compound	symmetry	case	theory	remark	result	experiment
SrCa2Ag2Zn	C2/m	-	r2SCAN+D3(BJ)	-	energy of formation -0.21 eV/atom	-
Zn2SnSe2S2	C2	-	SG4	-	mean electron mass 0.17 m_e	-
Tl2Te3	C2/c	negative charge carriers (e⁻)	HSE06+SOC	-	highest power factor over relaxation time (with a coefficient of at least 100 microvolt per K, 300 K) 6.0 ×10¹⁰ W/(m K² s)	-
Ba4Hf3TiO12	Amm2	-	r²SCAN	-	mean on site force constant (Ba) 106 N/m; mean on site force constant (Hf) 357 N/m; mean on site force constant (Ti) 366 N/m; mean on site force constant (O) 168 N/m	-
Mg8Au2Ga	Immm	-	r²SCAN	-	mean Bader basin volume (Mg) 7.5 Å³; mean Bader basin volume (Au) 53.2 Å³; mean Bader basin volume (Ga) 49.1 Å³	-
Rb3Ho2BiS6	C2/m	-	HSE06	4f levels left out	computed least direct gap 3.87 eV	-
Li2BaSiSe4	I-42m	-	r2SCAN+SOC	-	valence spin splitting 0.00 meV; valence spin splitting coefficient α 0.12 eV Å; conduction spin splitting 0.00 meV	-
Ta2Nb2Mo3	R-3m	-	r²SCAN	-	plasma frequency 7.09 eV; rms Fermi velocity 6.37 ×10⁵ m/s; resistivity times mean free path 6.80 ×10⁻¹⁶ Ω m²; lowest plasma frequency 6.95 eV; highest plasma frequency 7.37 eV; resistivity times mean free path along best axis 6.37 ×10⁻¹⁶ Ω m²	-
MgMnIr2	P4/mmm	-	r2SCAN+SOC	-	orbital moments (spins along c, Mn) 0.070 μB; orbital moments (spins along c, Ir) -0.033 μB; orbital moments (spins along a, Mn) 0.075 μB	-
WMoSi2C4	P3m1	-	HSE06	-	computed band gap 0.00 eV	-
Ba(ClO3)2·H2O	C2/c	-	r²SCAN	-	highest phonon frequency 3731 cm-1; highest longitudinal phonon frequency at gamma 3731 cm-1; mean phonon frequency 603 cm-1; Debye temperature of the mean phonon frequency 1156 K; widest phonon gap 2013 cm-1; zero point energy 112.1 meV/atom	-
YTe3	Cmcm	-	revPBE+D3	-	longitudinal speed of sound 3.71 km/s; transverse speed of sound 2.10 km/s; Debye temperature 222 K	Debye temperature = 184 K (in the charge-density-wave state, from the low-temperature heat capacity, on a single crystal)
Ca2As3	P2/c	-	r2SCAN+SOC	-	valence spin splitting 0.00 meV; valence spin splitting coefficient α 0.00 eV Å; conduction spin splitting 0.00 meV; conduction spin splitting coefficient α 0.00 eV Å	-
C18H16S2	P21/c	-	HSE06+D3(BJ)	doubtful: it includes the strain energy of another functional's geometry	energy of formation -0.06 eV/atom	-
TaCo4Al3	I4/mmm	-	r²SCAN	-	density 8.47 g/cm³; energy above competing phases 26 meV/atom; cohesive energy 5.20 eV/atom; states at Fermi level 0.25 per eV per atom	-
KNa3Ag2Sb2	Pm	-	r2SCAN+rVV10 shifted to the HSE06 gap	-	refractive index at long wavelengths 3.08; electronic permittivity 9.48; refractive index at 589 nm 3.89; birefringence at long wavelengths 0.658; birefringence at 589 nm 1.781; onset of direct absorption at 1 per μm 1.53 eV	-
La3SbO3	C2/m	negative charge carriers (e⁻)	r2SCAN+SOC	The undoped crystal's own electrons and holes change the coefficient by 10 μV/K or more up to 10¹⁹ per cm³ at 900 K, and the second set's often at heavier doping and lower temperature too. Those values, of which some even have their sign reversed, hang on the gap, and on giving electrons and holes the same relaxation time. r2SCAN usually makes a gap too narrow. HSE06 gives these bands a gap of 1.26 eV	Seebeck coefficient at 900 K (doping 1e+18 per cm³) 212 μV/K; Seebeck coefficient at 900 K (doping 1e+19 per cm³) -502 μV/K; Seebeck coefficient at 900 K (doping 1e+20 per cm³) -363 μV/K; Seebeck coefficient at 900 K (doping 1e+21 per cm³) -176 μV/K	-
Sr2AuGe2	C2/m	-	r²SCAN	-	volume 26.6 Å³/atom	-
Sc5Co4Sn	P4/mmm	-	r²SCAN	metallic, and in good metals electrons carry most of the heat	bulk over shear modulus 1.63; longitudinal sound speed 5.44 km/s; transverse sound speed 3.16 km/s; mean sound speed 3.51 km/s; Debye temperature 406 K; minimum lattice thermal conductivity 0.99 W/(m K)	-
ordered Mg0.5Cd0.5Te	Pmn21	-	r2SCAN and r2SCAN+rVV10	-	static permittivity 8.6	-
Ru2Pt3	R-3m	-	r²SCAN	-	interband ε2 (0.5 eV) 187; interband ε2 (0.75 eV) 108; interband ε2 (1 eV) 74; interband ε2 (1.25 eV) 61; interband ε2 (1.5 eV) 59; interband ε2 (2 eV) 28	-
ordered WSe1.5S0.5	P-6m2	-	r2SCAN+rVV10 shifted to the HSE06 gap	-	computed onset above band gap 0.94 eV; onset of direct absorption at 10 per μm 2.18 eV; direct absorption at 589 nm 6.8 per μm; efficiency of an ideal solar cell 0.5 μm thick by direct absorption 10.6 %	-
La6Ge3TeS2	C2/m	-	r2SCAN+rVV10	-	resistivity times mean free path along worst axis 174 ×10⁻¹⁶ Ω m²	-
Sr2InRhO6	Fm-3m	-	r²SCAN	-	net moment 0.20 μB/atom	-
CaPt2Zn2	I4/mmm	-	r²SCAN	-	states at the Fermi level 0.30 per eV per atom	-
Ag2PdSnF8	P-1	-	HSE06	-	computed band gap 2.97 eV	-
W3MoTe2Se4S2	P3m1	-	r2SCAN+rVV10	-	elastic constant (C11) 191 GPa; elastic constant (C12) 47.2 GPa; elastic constant (C13) 11.5 GPa; elastic constant (C33) 50.6 GPa; elastic constant (C44) 16.4 GPa; elastic constant (C14) -0.2 GPa	-
TiMoAlN	P-6m2	-	PBEsol	-	lowest optical phonon at the zone centre (negative if imaginary) 80.50 cm⁻¹; resistivity from phonons at 300 K (in the basal plane) 34.56 μΩ cm; resistivity from phonons at 300 K (along c) 186.5 μΩ cm; electron-phonon coupling constant λ 0.648; electrons' mean free path at 300 K 3.440 nm	-
Li8PbO6	R-3	Li interstitial	r2SCAN with HSE06 band edges	further charges may be stable	unpaired electrons (charge +1) 0.00; unpaired electrons (charge 0) 1	-
NiCuZn6	I4/mmm	-	r²SCAN	-	states at the Fermi level per eV per atom of its element (Ni 3d) 0.37; states at the Fermi level per eV per atom of its element (Cu 3d) 0.052; states at the Fermi level per eV per atom of its element (Zn 3d) 0.005	-
Ca3BiTe2	P-3m1	-	r2SCAN+rVV10	-	volume 32.6 Å³/atom	-
KCuScSe3	P21/m	-	r2SCAN+rVV10	-	unscreened plasma energy of free electrons 1.98 eV; least unscreened plasma energy over polarisations 0.26 eV; lowest plasmon 15.04 eV; sunlight absorbed by an opaque piece 74 %; daylight through a 10 nm film 76 %; width of hyperbolic range 0.84 eV	-